Calculated properties

1. Li8NbO6 in P-1: r2SCAN atomic volume 8.6 Å^3/atom
2. AgSnAsTe3 in P21/m, holes: r2SCAN + SOC (remark: The undoped crystal's own electrons and holes change the coefficient by 10 μV/K or more up to 10¹⁹ per cm³ at 600 K and up to 10²⁰ at 900 K, and the second set's often at heavier doping and lower temperature too. Those values, of which some even have their sign reversed, hang on the gap, and on giving electrons and holes the same relaxation time. r2SCAN usually makes a gap too narrow. HSE06 gives these bands a gap of 0.54 eV) thermopower at 300 K for a doping level of 1e+18 cm⁻³ 538 uV/K, thermopower at 300 K for a doping level of 1e+19 cm⁻³ 345 uV/K, thermopower at 300 K for a doping level of 1e+20 cm⁻³ 170 uV/K, thermopower at 300 K for a doping level of 1e+21 cm⁻³ 25 uV/K
3. Au4SiP8 in I4_1/a: r2SCAN Pugh's ratio B/G 1.72, longitudinal acoustic velocity 4.40 km/s, shear wave velocity 2.52 km/s, mean sound velocity v_m 2.80 km/s, θ_D 312 K, minimum lattice thermal conductivity κ_min 0.74 W/(m K)
4. In2Ga5PSb6 in R3m, +1.2% uniaxial strain along [0001]: CHGNet 0.3.0+D3(BJ) (machine-learned potential) (remark: doubtful: it relaxed to a cell whose proportions differ from the given one's by over 8%) strain energy per atom 0.481 meV/atom, uniaxial stress σ (positive in tension) 0.467 GPa
5. spinel MgV2O4, -1.6% uniaxial strain along [001]: r2SCAN (remark: not the ground state; doubtful: the result may have an error that comes from the set-up or the analysis) lowest optical-branch frequency at the BZ center (negative for an imaginary mode) -1403 1/cm
6. La2Pd2In3 in C2/m: r2SCAN DOS(E_F) 0.63 per eV per atom
7. magnesium fluoride (110) on an yttrium borate (100) substrate: r2SCAN+rVV10 ideal work of separation (W_sep) 1.23 J m-2, d_min (film–substrate) 2.08 Å, interface dipole Δ 2.06 eV
8. Tl2AgNbS4 in Fddd: r2SCAN+rVV10 hole effective mass along b 0.69 m_0, hole mass along the a-axis 0.83 m_0, hole effective mass along c 1.2 m_0
9. Co2AuZn3 in Cmmm: r2SCAN magnetisation μ_0M 0.44 T, spin polarisation at the Fermi level 25 %
10. Li2PdO2 (001) on a Zr3GeO8 (101) substrate: r2SCAN+rVV10 ideal work of separation (W_sep) 1.97 J m-2, d_min (film–substrate) 1.86 Å, interface dipole Δ -0.922 eV
11. PrPt3B in P4mm: r2SCAN electronic density of states N(E_F) with SO coupling 0.12 per eV per atom
12. gamma-In2Se3 in P6_1: r2SCAN+rVV10 B_0 28 GPa [experiment: bulk modulus 28.2 GPa (powder, synchrotron X-ray diffraction to 3 GPa)]
13. IrIn2Ga in I4_1/amd: r2SCAN shifted to the HSE06 gap long-wavelength index of refraction 3.49, electronic dielectric constant 12.2, real refractive index (589 nm) 3.45, optical birefringence (λ → ∞) 0.369, birefringence Δn at 589 nm 0.315, photon energy at which the direct absorption coefficient reaches 1 μm⁻¹ 1.37 eV
14. La3Ni2Al3 in Cmcm: r2SCAN stiffness matrix element C11 91.0 GPa, stiffness matrix element C12 61.4 GPa, stiffness matrix element C13 47.0 GPa, stiffness matrix element C22 51.3 GPa, stiffness matrix element C23 45.3 GPa, stiffness matrix element C33 98.1 GPa
15. Pd4Au2Sn in P1: r2SCAN DOS(E_F) 0.32 per eV per atom
16. Hf2ZrGaC(130) in Cmcm: r2SCAN WF 3.94 eV
17. ZrSi2O6 in C2/c, silicon self-interstitial, in the growth that favours it most: r2SCAN with HSE06 band edges defect formation energy at the valence band maximum (q = -2) 15.91 eV
18. CuAg3 in Pm-3m: PBEsol lowest optical-branch frequency at the BZ center (negative for an imaginary mode) 115.9 1/cm, electron-phonon coupling constant λ 0.148, electron mean free path (EMFP) at 300 K 37.69 nm
19. PtIrTe6 in R-3: r2SCAN+rVV10 5d-projected electron count per Pt site in the occupied bands 8.8, Pt 5d-band center vs. E_F (occupied states) -4.37 eV, 5d-projected electron count per Ir site in the occupied bands 8.0, Ir 5d-band center vs. E_F (occupied states) -3.43 eV, 5s-projected electron count per Te site in the occupied bands 1.9, Te 5s-band center vs. E_F (occupied states) -11.78 eV
20. TaAlB(001) in Cmcm, 4.6 Å film: PBEsol (remark: doubtful) electronic DOS in a window of about ±0.2 eV centered on the Fermi energy 0.428 states/eV per atom
21. NbMoRuC in P-6m2: PBEsol lowest optical-branch frequency at the BZ center (negative for an imaginary mode) 58.36 1/cm, e-ph resistivity at 300 K (I ∥ ab) 30.26 μΩ·cm, phonon-limited electrical resistivity ρ_c at 300 K 52.72 μΩ·cm, electron-phonon coupling constant λ 0.689, electron mean free path (EMFP) at 300 K 2.921 nm
22. TaGa2 in Cmcm: optB86b-vdW atomic volume 16.1 Å^3/atom
23. Ag5MgSbO6 in P-31c: r2SCAN single-axis rms displacement u_rms (Ag, 298 K) 0.111 Å, single-axis rms displacement u_rms (Mg, 298 K) 0.085 Å, single-axis rms displacement u_rms (Sb, 298 K) 0.069 Å, single-axis rms displacement u_rms (O, 298 K) 0.090 Å
24. Ba2YWO6 in R-3m: r2SCAN+U minimum W–O interatomic distance 1.98 Å, minimum Y–O interatomic distance 2.23 Å, minimum Ba–O interatomic distance 2.95 Å